Simulation summary

intermetallic VCr in Imma by r²SCAN -> EFG V$_{zz}$ (V) 0.37 ×10²¹ V/m², asymmetry parameter η of the V EFG tensor 0.97, magnitude of C$_{Q}$(V) 0.468 MHz, highest nuclear quadrupole resonance frequency of vanadium 0.090 MHz, EFG V$_{zz}$ (Cr) 0.42 ×10²¹ V/m², asymmetry parameter η of the Cr EFG tensor 0.60
Sr12Al14O33 in I-4 by r²SCAN shifted to the HSE06 gap -> direct optical absorption onset E$_{onset}$ at 1 μm⁻¹ 5.22 eV, calculated energy difference ΔE (absorption onset minus band gap) 2.39 eV, direct optical absorption onset E$_{onset}$ at 10 μm⁻¹ 5.97 eV, direct absorption coefficient at 589 nm 0.00 per μm, theoretical maximum power conversion efficiency of a 0.5 μm thick solar cell from direct absorption 2.4 %
Mg$_{2}$CdSeS$_{2}$ in Cmc2$_{1}$, H interstitial by r²SCAN+rVV10 with HSE06 band edges -> (+/-) thermodynamic transition level above the valence band edge 2.22 eV, (+/-) thermodynamic transition level below the conduction band edge 1.22 eV
Ag6ZnSb in P4/mmm by r²SCAN -> Fermi-level DOS projected onto Ag 4d orbitals (per eV per Ag atom) 0.049, Fermi-level DOS projected onto Zn 3d orbitals (per eV per Zn atom) 0.004, Fermi-level DOS projected onto Sb 5s orbitals (per eV per Sb atom) 0.058, Fermi-level DOS projected onto Sb 5p orbitals (per eV per Sb atom) 0.65
intermetallic Ti$_{3}$Cu$_{4}$ in I4/mmm by SOGGA -> electronic density of states near the Fermi level (within about 0.2 eV) 0.542 states/eV per atom, spin polarisation of the electronic states near the Fermi level 2.74 %, highest spin moment of any atom 0.262 μ_B [expt.: ordered moment 0.17 μB (single crystal, for Ti, 5 K, single-crystal neutron diffraction)]
AgBiCaF6 in P42nm, no. 102, conduction electrons by HSE06 with spin–orbit coupling (remark: The electrons are so heavy that they may hop rather than move in bands, which the calculation assumes) -> peak relaxation-time-normalized power factor at 300 K 10 ×10¹⁰ W/(m K² s), peak relaxation-time-normalized power factor at 600 K 13 ×10¹⁰ W/(m K² s), peak relaxation-time-normalized power factor at 900 K 11 ×10¹⁰ W/(m K² s)
B$_{6}$P$_{2}$AsSb$_{3}$ in P3m1, -2.4% biaxial strain parallel to (10-10), zero out-of-plane strain by PET-MAD-S 1.6 (machine-learned potential) (remark: without LO-TO splitting) -> highest-frequency Γ mode without LO–TO splitting 824 cm⁻¹
C17H12ClNO2 in P-1 by r²SCAN+rVV10 -> C–Cl nearest-neighbor distance 1.74 angstrom
SnGeTe$_{3}$ in P-31m by HSE -> calculated band-gap energy 0.0 eV
alpha-RuP$_{4}$, hole transport by HSE06 with spin–orbit coupling -> Seebeck coefficient at 900 K and a carrier concentration of 1e+18 cm⁻³ 730 μV/K, Seebeck coefficient at 900 K and a carrier concentration of 1e+19 cm⁻³ 534 μV/K, Seebeck coefficient at 900 K and a carrier concentration of 1e+20 cm⁻³ 337 μV/K, Seebeck coefficient at 900 K and a carrier concentration of 1e+21 cm⁻³ 152 μV/K
orthorhombic SrV$_{2}$O$_{6}$(100)/rhombohedral Sr$_{2}$NI(0001) heterointerface by r²SCAN+rVV10 with HSE06 band edges -> barrier height for holes going from SrV$_{2}$O$_{6}$ to Sr$_{2}$NI -3.20 eV, barrier height for electrons going from Sr$_{2}$NI to SrV$_{2}$O$_{6}$ -1.79 eV
LiBaGaN$_{2}$ (lithium barium gallium nitride) in C2/m by r²SCAN -> magnitude of C$_{Q}$(Ba) 117 MHz, highest nuclear quadrupole resonance frequency of barium 64.7 MHz, EFG V$_{zz}$ (Ga) 3.95 ×10²¹ V/m², asymmetry parameter η of the Ga EFG tensor 0.67, magnitude of C$_{Q}$(Ga) 16.3 MHz, highest nuclear quadrupole resonance frequency of gallium 8.76 MHz